formula, symmetry, case, functional, remark, result, experimental value
Zr2Pd3In, P-3m1, -, r²SCAN, -, dip position in the reflection spectrum 480 nm; dip reflectivity R_dip 38 %, -
(100) orthorhombic La2 O5 Ra2 surface, "Cmce, no. 64", -, r²SCAN, -, surface ionisation energy 2.39 eV, -
(100) tetragonal I5 K1 Rb4 surface, "I4/mmm, no. 139", 10.2 Å slab, N12, -, E_vac − E_CBM 1.67 eV, -
triclinic C₈H₅FN₂O₆, "P1̄, no. 2", -, rVV10, -, calculated minimum direct band gap 2.525 eV, -
orthorhombic Ba2 Mg1 Se5 Sn1, "Cmc2₁, no. 36", -, r²SCAN+rVV10, -, calculated band gap 0.29 eV, -
trigonal Ca1 F6 Zn2, "P3̄1m, no. 162", -, r²SCAN, -, shear modulus 32 GPa; Young's modulus E 84 GPa, -
hexagonal Al3 Ir1 Ti2, "P6₃/mmc, no. 194", -, r²SCAN, -, "plasma frequency ω_p 2.51 eV; rms electron group velocity at E_F 2.69 ×10⁵ m/s; product of electrical resistivity ρ and carrier mean free path λ 23.2 ×10⁻¹⁶ Ω m²; ω_p,min 2.21 eV; Drude plasma energy (maximum over directions) 3.03 eV; figure of merit ρλ along the optimal transport axis 17.2 ×10⁻¹⁶ Ω m²", -
NaGe3P3, Pmc21, -, PBE+D3, -, cell length a 3.621 Å; unit-cell edge length b 8.215 Å; cell length c 10.262 Å, "a = 3.628, b = 8.407, c = 10.332 Å (93 K, diffraction, on the paper's own axes)"
thortveitite (scandium disilicate), "C2/m, no. 12", "wavelength: 193, thickness: 2000, diameter: 50, bias: 3, gap: HSE06, bands: semilocal, electron mobility: 41", a device simulation on DFT inputs, with an input set by hand, μ_n (photodiode) 41.0 cm2/V·s, -
LiSbF6, R-3, Si on Sb's site, r²SCAN with HSE06 band edges, -, unpaired-spin count for q = +1 0.00; unpaired-spin count for q = 0 1; unpaired-spin count for q = -1 0.00, -
orthorhombic Br4 Cd1 Tl2, "Pbam, no. 55", -, r²SCAN+rVV10, -, constant-volume specific heat capacity at 298 K 0.205 J/(g K), -
MgCd3S3Se, P3m1, "+2.4% biaxial strain in the (0001) plane, other dimensions held", WC, -, calculated band gap 1.06 eV, -
V2Pt3S3Se7, Cm, "sheet, 2 layers", r²SCAN+D3(BJ), -, cleavage energy 0.46 J m-2, -
cubic Bi1 Rh1 Se1, "P2₁3, no. 198", -, r²SCAN, -, n-type DOS effective mass 2.2 mₑ; effective density of states for electrons at room temperature 8.1e+19 cm^-3; energy of the next conduction band above the lowest one 0.00 eV; m_h* 0.38 mₑ; effective hole mass for density of states calculations 2.0 mₑ; N_v at room temperature 6.9e+19 cm^-3, -
Tl2InCrCl6, R-3, -, r²SCAN+U+rVV10, -, principal EFG component V_zz at the Cr site 0.084 ×10²¹ V/m²; (V_xx − V_yy)/V_zz at the Cr site 0.21; Cr NQCC (absolute value) 0.305 MHz; highest Cr NQR frequency 0.153 MHz; principal EFG component V_zz at the Cl site 11.0 ×10²¹ V/m²; (V_xx − V_yy)/V_zz at the Cl site 0.12, -
tetragonal C1 Mg1 Ti2 Zr1, "P4/mmm, no. 123", -, r²SCAN, -, CIELAB lightness L* 75; a* value 4; CIELAB yellow-blue coordinate b* -1; CIELAB chroma C* 4, -